DFT results

tetragonal Sr2Ca2SbBiO (1 0 0) in I4mm, thickness t = 4.8 Å / HISS+SOC / calculated band gap 0.77 eV
Pt8Sb in I4/mmm, (110) surface, 11.9 Å film / HSE06 / calculated band gap 0.00 eV
GeF2O3S2 in P3121 / HSE06+D3(BJ) / calculated band gap 2.01 eV
LaBiSe3 in Cmcm / HSE06 / calculated band gap 1.34 eV
monoclinic C8H8BrNO2 in P2_1, under an applied pressure of 2 GPa / DD-RSH-CAM / calculated band gap 4.79 eV
Ba2PdGa in R3m / rev-vdW-DF2 / calculated band gap 0.00 eV
InSiS3 in C2/m / HSE06+D3 (remark: doubtful: it relaxed to a cell whose proportions differ from the given one's by over 8%) / calculated band gap 2.16 eV
monoclinic Sm2DyErN4 (samarium dysprosium erbium nitride) in P2/m / HSE06 (remark: 4f levels left out) / calculated band gap 0.73 eV
Cd0.886Zn0.114Se in F-43m, random alloy / HSE06 / calculated band gap 1.59 eV
CaMgAu2Al in F222 / AM05 / calculated band gap 0.00 eV
tetragonal MoPt4 intermetallic in I4/m, +0.5% biaxial strain parallel to (001) / WC / calculated band gap 0.00 eV
Ba2GeSi3O10 in P21 / HSE06 / calculated band gap 6.15 eV
monoclinic Ba3Sr2Ti5O15 (barium strontium titanium oxide) in C2/m / optB86b-vdW / calculated band gap 1.83 eV; vs experiment: Ba0.6Sr0.4TiO3 (alloy, Pm-3m): optical gap 3.1 eV (ceramic, UV-vis absorption)
trigonal YH2Br in P-3m1 / HSE06 / calculated band gap 2.37 eV
hexagonal Y3RhAg2In3 intermetallic in P-62m / r²SCAN / calculated band gap 0.00 eV
orthorhombic Ti4GeC2 in Cmcm / r²SCAN / calculated band gap 0.00 eV
Zn2SnO4 in I-42d / r²SCAN / calculated band gap 1.53 eV
orthorhombic AgS2TaO7 in Cmcm / evGW@r²SCAN / calculated band gap 5.35 eV
orthorhombic Ca5TeSe4 in Immm, under an applied pressure of 1.5 GPa / BLYP / calculated band gap 2.05 eV
double perovskite Ca2AlTaO6 / PBE / calculated band gap 4.26 eV
tetragonal BaFe2O4 (barium iron oxide) in I4_1/a / HSE06 / calculated band gap 2.10 eV
tetragonal La2MoO6 (lanthanum molybdenum oxide) in I-42m / HSE06 / calculated band gap 4.94 eV; vs experiment: band gap 3.65 eV (powder, absorption edge from reflection spectrum)
1T-HfS2 in P-3m1, -2% [0001] uniaxial strain / HSE12 / calculated band gap 2.15 eV; vs experiment: HfS2 (P-3m1): band gap 2.06 eV (an indirect gap, at 20 K, by optical transmittance and thermoreflectance, on a single crystal)
tetragonal Ag2AuTaTe4 (silver gold tantalum telluride) in P-42m / HSE06 / calculated band gap 1.70 eV